At the r²SCAN level, L12 Mg3In shows an rms Fermi velocity of 1.17 ×10⁶ m/s, an Allen–Dynes logarithmically averaged phonon energy of 13 meV, a root-mean-square phonon energy ħω_2 weighted by electron–phonon coupling of 18 meV, an EPC constant λ × second moment of the phonon energy ⟨ω²⟩ of 120 meV², a median phonon energy weighted by α²F(ω)/ω of 11 meV and a phonon cutoff energy of 33 meV.

At the r²SCAN level, BeZnPb2As4 [I-4] shows a calculated band gap of 0.00 eV.

According to r²SCAN+rVV10, amorphous InHfOx (In:Hf = 70:30) (remark: a learned potential made the glass) has a material density of 7.61 g/cm³.

According to r²SCAN, K1 Te2 Y1 [P-3m1, #164] has a calculated band gap of 1.73 eV.

At the r²SCAN level, Pt3 Rh4 Ru2 [C2/m, #12] shows an absorptive part ε2 of the interband dielectric function averaged from 800 to 2500 nm of 116.

At the MACE-MPA-0 (machine-learned potential) level, Al1 Ga1 Hf1 Mg1 O6 [R3, #146] shows a K0 of 164 GPa.

According to r²SCAN, Pt5 Rh1 Ti2 [Pbam, #55] has an orbital-resolved DOS at EF for Ti 3d (eV⁻¹ per Ti atom) of 0.17, an orbital-resolved DOS at EF for Rh 4d (eV⁻¹ per Rh atom) of 0.80 and an orbital-resolved DOS at EF for Pt 5d (eV⁻¹ per Pt atom) of 0.47.

According to r²SCAN, Pd1 Rh5 Zr6 [Immm, #71] has a L* (CIELAB colour) of 70, an a* of 10, a CIELAB b* of 10 and a C* (CIELAB color) of 14.

According to r²SCAN, Cu2 Si2 Y1 [P4/nmm, #129] has a bulk resistivity times mean free path along the axis where the product is largest of 18.4 ×10⁻¹⁶ Ω m².

According to r²SCAN+rVV10, Tb8CrTe13Cl [Cmc21] has an orbital-resolved DOS at EF for Tb 5d (eV⁻¹ per Tb atom) of 0.020, an orbital-resolved DOS at EF for Cr 3d (eV⁻¹ per Cr atom) of 0.007, an orbital-resolved DOS at EF for Te 5s (eV⁻¹ per Te atom) of 0.001, an orbital-resolved DOS at EF for Te 5p (eV⁻¹ per Te atom) of 0.051 and an orbital-resolved DOS at EF for Cl 3p (eV⁻¹ per Cl atom) of 0.002.

According to r²SCAN+rVV10 with HSE06 band edges, P21/m HfSe3(001) on P31c Si3N4(10-10) has a VBO (HfSe3 relative to Si3N4) of 0.527 eV and a CBO (HfSe3 relative to Si3N4) of -4.79 eV.

According to r²SCAN+rVV10, Fm-3m TmN(100) on Ia-3 Lu2O3(100) has a work of interfacial separation of 1.07 J/m², a minimum interfacial distance of 2.07 angstrom and an interface dipole of 0.08 eV.

According to r²SCAN, Ba3 P2 Pd9 Sb1 [P-3m1, #164] has a distance between the nearest palladium and phosphorus atoms of 2.29 angstrom, a distance between the nearest palladium and antimony atoms of 2.64 angstrom and a distance between the nearest barium and palladium atoms of 3.03 angstrom.

At the HSE06 level, N_B in magnesium boron nitride [P4/mmm, #123] (remark: further charges may be stable) shows a trap level Et − Ev (0/−2) of 1.06 eV and a trap depth Ec − Et (0/−2) of 0.20 eV.

At the CCSD(T) embedded in RPA+ level, interstitial N (N_i) diffusion in β-gallium oxide (charge state +1, unpaired electrons: 2) (remark: If the spin changes on the way, to 0 unpaired electrons, the barrier in r2SCAN could be as low as 1.16 eV, or lower if opposite spins part; If the spin changes on the way, to 0 unpaired electrons, the barrier in HSE06 could be as low as 1.17 eV, or lower if opposite spins part; In r2SCAN, in the smaller cell, this record's own spin lies at only 1.11 eV at the highest saddle of the path with 0 unpaired electrons; this method missed its lab check) shows a migration energy Em parallel to [0 1 0] of 1.84 eV.

At the r²SCAN+rVV10 level, I8 In3 K3 Pb1 [R-3m, #166] shows a distance between the nearest lead and iodine atoms of 3.26 angstrom, a distance between the nearest indium and iodine atoms of 3.47 angstrom and a distance between the nearest potassium and iodine atoms of 3.47 angstrom.

At the evGW0@PBEsol level, delafossite silver aluminate [R-3m, #166] (+0.75% biaxial strain parallel to (10-10)) shows a calculated band gap of 2.59 eV. As measured, unstrained AgAlO2 (3-layer polytype, R-3m) has a band gap of 3.2 eV (powder, diffuse reflectance).

At the r²SCAN level, Cr1 Ga1 [P213, #198] (remark: not the ground state; doubtful) shows a lowest optical phonon frequency at Γ (imaginary shown as negative) of -46.41 1/cm.

According to r²SCAN+rVV10, Ir1 Nb9 S20 [P-1, #2] has a mean atomic volume of 19.6 Å³/atom.

According to r²SCAN with spin–orbit coupling, Cr1 Ge1 Ti1 [Pnma, #62] has an orbital moment μL of Ti for b-axis magnetisation of -0.005 Bohr magnetons and an orbital moment per Ti atom (M ∥ c) of -0.010 Bohr magnetons.

According to r²SCAN, In5 Mg4 Zn2 [P2/m, #10] has an orbital-resolved DOS at EF for Zn 3d (eV⁻¹ per Zn atom) of 0.007, an orbital-resolved DOS at EF for In 5s (eV⁻¹ per In atom) of 0.10 and an orbital-resolved DOS at EF for In 5p (eV⁻¹ per In atom) of 0.41.

At the r²SCAN level, Ba1 Cu4 P2 Sb1 [P4/mmm, #123] shows a DOS(EF) of 0.36 per eV per atom.

At the r²SCAN level, B2 La1 N1 Rh2 [I4/mmm, #139] shows an absorptive part ε2 of the interband dielectric function averaged from 800 to 2500 nm of 5.6.

According to r²SCAN, antiperovskite Fe3SnC has a DOS(EF) of 0.42 per eV per atom.

At the r²SCAN with spin–orbit coupling level, Cl1 H1 Lu1 [R-3m, #166] (remark: The undoped crystal's own electrons and holes change the coefficient by 10 μV/K or more up to 10²⁰ per cm³ at 300 K, up to 10²⁰ at 600 K and up to 10²⁰ at 900 K, and the second set's often at heavier doping and lower temperature too. Those values, of which some even have their sign reversed, hang on the overlap, and on giving electrons and holes the same relaxation time. r2SCAN can close a real gap. HSE06 gives these bands no gap) shows a thermopower S (undoped, a direction, 300 K) of -23 uV/K, a thermopower S (undoped, a direction, 600 K) of -32 uV/K, a thermopower S (undoped, a direction, 900 K) of -34 uV/K, a c-axis Seebeck coefficient αc (undoped, T = 300 K) of -36 uV/K, a c-axis Seebeck coefficient αc (undoped, T = 600 K) of -72 uV/K and a c-axis Seebeck coefficient αc (undoped, T = 900 K) of -95 uV/K.

At the r²SCAN level, Au1 Co1 Pd1 Pt1 [P4mm, #99] shows an electronic density of states N(EF) with SO coupling of 0.57 per eV per atom.

According to r²SCAN, Ga5 Pt2 Sr1 [Immm, #71] has a mean atoms-in-molecules (AIM) basin volume for Sr of 18.8 Å3, a mean atoms-in-molecules (AIM) basin volume for Pt of 24.8 Å3 and a mean atoms-in-molecules (AIM) basin volume for Ga of 16.6 Å3.

According to GFN1-xTB (tight binding), B2AsP [P-4m2] has a mixing energy relative to BP and BAs in the F-43m structure of 14.91 meV/atom.

According to r²SCAN+rVV10, neodymium antimonide [Fm-3m, #225] has an unscreened Drude ħω_p of 2.28 eV, a position of the lowest plasmon resonance of 9.72 eV, a percentage of solar radiation absorbed by an opaque slab of 60 %, a luminous transmittance of a 10 nm thick film of 37 % and an absorptive part ε2 of the interband dielectric function averaged from 800 to 2500 nm of 12.

According to HSE06 with spin–orbit coupling, electrons in PtP2O6 [Pmna] has an absolute Seebeck coefficient S(T = 600 K) at doping level N = 1e+18 cm⁻³ of -765 uV/K, an absolute Seebeck coefficient S(T = 600 K) at doping level N = 1e+19 cm⁻³ of -567 uV/K, an absolute Seebeck coefficient S(T = 600 K) at doping level N = 1e+20 cm⁻³ of -368 uV/K and an absolute Seebeck coefficient S(T = 600 K) at doping level N = 1e+21 cm⁻³ of -173 uV/K.

According to r²SCAN, Ga1 Rh2 Y2 [C2/c, #15] has an ε2^inter(3 eV) of 15 and an ε2^inter(5 eV) of 6.8.

According to r²SCAN with spin–orbit coupling, Co1 In1 Pt1 Zr1 [F-43m, #216] has an orbital moment per Co atom (M ∥ c) of 0.047 Bohr magnetons, a local orbital moment on Co for spin quantisation along the a axis of 0.047 Bohr magnetons and a local orbital moment on Pt for spin quantisation along the a axis of -0.001 Bohr magnetons.